We ran r²SCAN+rVV10 on Gd6IrCl11 (space group C2/m) and found that its formation energy is -2.33 eV per atom. When ordered GaP0.25As0.25Sb0.5 (space group I-42m) is calculated with DFT (PBEsol), the formation energy is -0.20 eV per atom. We ran r²SCAN+D3(BJ)-ATM on BaSrBiSbO6 (space group Cm) and found that its formation energy is -2.27 eV per atom. When KPuMo2O8 (space group P-3m1) is calculated with DFT (r2SCAN), the formation energy is -2.51 eV per atom. When Fr2PoSe2 (space group Cmc21) is calculated with r²SCAN+rVV10, the formation energy is -0.90 eV per atom. When Sr2BiRhO6 (space group C2/m) is calculated with DFT (r2SCAN), the formation energy is -1.89 eV per atom. We ran DFT (r2SCAN) on CsAcO2 (space group P6_3/mmc) and found that its formation energy is -2.74 eV per atom. We ran SCAN+rVV10 on Ti3Zn2Ga (space group P4/mmm) and found that its formation energy is -0.39 eV per atom. When W3VS7Te (space group P3m1) (spins ferromagnetic) is calculated with DFT (PBEsol) (remark: doubtful: it includes the strain energy of another functional's geometry), the formation energy is -0.83 eV per atom. We ran DFT (PBEsol) on Ag3PtCu2Al2 (space group Fmmm) and found that its formation energy is -0.21 eV per atom. When LaMgPd2Ga (space group I-4m2) is calculated with DFT (r2SCAN), the formation energy is -0.75 eV per atom. We ran r²SCAN+U on CoTiF6 (space group C2/m) and found that its formation energy is -3.17 eV per atom. We ran DFT (r2SCAN) on Tl2Ca2RuO6 (space group C2/m) and found that its formation energy is -1.74 eV per atom. We ran DFT (r2SCAN) on rutile-type PdF2 (space group P42/mnm) (started as rutile) and found that its formation energy is -1.26 eV per atom. Experiment gives PdF2 (P42/mnm) a formation enthalpy of -495 kJ/mol (at 298 K, by solution calorimetry). When Mg3Sr3As4P2 (space group P-62m) is calculated with DFT (PBEsol) (remark: doubtful: the cells may differ in a second way, such as a distortion that only some of them made, so their differences needn't come from the stated change), the formation energy is -0.74 eV per atom. When Ni5Pt3 (space group P4/mmm) is calculated with DFT (r2SCAN), the formation energy is -0.07 eV per atom. When Y2TaRuSi2 (space group P-4m2) is calculated with DFT (r2SCAN), the formation energy is -0.72 eV per atom. When HfPtZn (space group Cmcm) is calculated with DFT (r2SCAN), the formation energy is -0.91 eV per atom. We ran DFT (r2SCAN) on HfVZn2 (space group R3m) and found that its formation energy is -0.22 eV per atom. We ran r²SCAN+SOC on TaGe (space group I41md) (remark: doubtful: it includes the strain energy of another functional's geometry) and found that its formation energy is -0.03 eV per atom. We ran DFT (r2SCAN) on Li3Sc3TcO8 (space group R-3m) and found that its formation energy is -2.88 eV per atom. We ran DFT (r2SCAN) on GaScGe2O7 (space group C2) and found that its formation energy is -2.32 eV per atom. We ran r²SCAN+U+rVV10 on RbNiIrCl6 (space group P312) and found that its formation energy is -1.14 eV per atom. We ran DFT (PBE) on AlH3 (space group R-3c) and found that its formation energy is 0.00 eV per atom. When it is measured, the formation enthalpy is -11 kJ/mol. We ran r²SCAN+U on BiPuO4 (space group I41/amd) and found that its formation energy is -2.34 eV per atom. We ran DFT (r2SCAN) on Ga2SiSe (space group I-42d) and found that its formation energy is -0.31 eV per atom. We ran r²SCAN+rVV10 on a 2D sheet of Bi2OS2 (space group C2/m) (1 layer) (remark: doubtful: it includes the strain energy of another functional's geometry) and found that its formation energy is -0.66 eV per atom. We ran DFT (r2SCAN) on Na2Li4Ac2BiSb3 (space group Cm) and found that its formation energy is -0.97 eV per atom. We ran vdW-DF-C09 on Pt2Se3 (space group R-3m) (remark: doubtful: it includes the strain energy of another functional's geometry) and found that its formation energy is -0.26 eV per atom. When Ag2Cu4Pt (space group Imm2) is calculated with SOGGA, the formation energy is 0.04 eV per atom. When Lu2Zn3Si (space group Fmmm) is calculated with r²SCAN+SOC (remark: doubtful: it includes the strain energy of another functional's geometry), the formation energy is -0.52 eV per atom. When B2 RuGa (space group Pm-3m) is calculated with RPBE, the formation energy is -0.26 eV per atom. Experimentally, RuGa (Pm-3m) has a formation enthalpy of -70.8 kJ/mol (powder, high-temperature direct synthesis calorimetry).